Simulation summary

AgSc(CO3)2 in C2/c, no. 15, mobile electrons; r2SCAN + spin-orbit coupling; Seebeck coefficient at 300 K and a carrier concentration of 1e+18 cm⁻³: -641 uV/K; Seebeck coefficient at 300 K and a carrier concentration of 1e+19 cm⁻³: -444 uV/K; Seebeck coefficient at 300 K and a carrier concentration of 1e+20 cm⁻³: -258 uV/K; Seebeck coefficient at 300 K and a carrier concentration of 1e+21 cm⁻³: -110 uV/K
Rb2Hg2PdBr8 in C2/m; r2SCAN+rVV10; volume per atom: 31.1 A^3/atom; vs experimental value: volume 31.24 Å³/atom (diffraction)
Y4MgV3O12 in P-1, no. 2; r2SCAN+U; separation of the two highest valence bands in the VBM spin channel: 0.00 eV
Ba2UP2O10 in C2/m, no. 12, (100) plane strained biaxially by +2.25%; DFT-r2SCAN; volume per atom: 16.1 A^3/atom; vs experimental value: unstrained Ba2UP2O10 (C2/m): volume 15.35 Å³/atom (293 K, diffraction)
CsTlThTe3 in P21/m; r2SCAN+rVV10; enthalpy of formation: -1.17 eV/atom
SiSn in P63mc, no. 186, (0001) plane strained biaxially by -1%; DFT-HSE06 (remark: without LO-TO splitting); highest optical phonon frequency at Γ: 364 cm-1
Zr3Au4Zn2 in C2/m, no. 12; DFT-r2SCAN; Fermi-level density of states: 0.33 per eV per atom
Sc2Pd3Cu2 in C2/m, no. 12; DFT-r2SCAN; unscreened plasma energy of the conduction electrons: 3.96 eV; lowest unscreened intraband plasma energy over electric-field directions: 3.55 eV; lowest plasmon excitation energy: 9.83 eV; solar-weighted absorptance of an optically thick sample: 45 %; T_vis of a 10 nm film: 29 %; energy width ΔE of the hyperbolic window: 0.00 eV
C6H14O9 in C2/c, no. 15; r2SCAN+rVV10; stiffness matrix element C46: 3.9 GPa
Na4GaAl2Ge3O12Br in Cc, (010) surface; DFT-r2SCAN; surface energy: 0.94 J/m^2
Ti2GaN in R-3m; TM; mean density of states in a window of roughly ±0.2 eV centred on E_F: 0.403 states/eV per atom; average Fermi velocity: 3.533 10⁵ m/s
Ba32Ti7SiN32 in P1, (101) surface; DFT-r2SCAN; surface energy: 0.70 J/m^2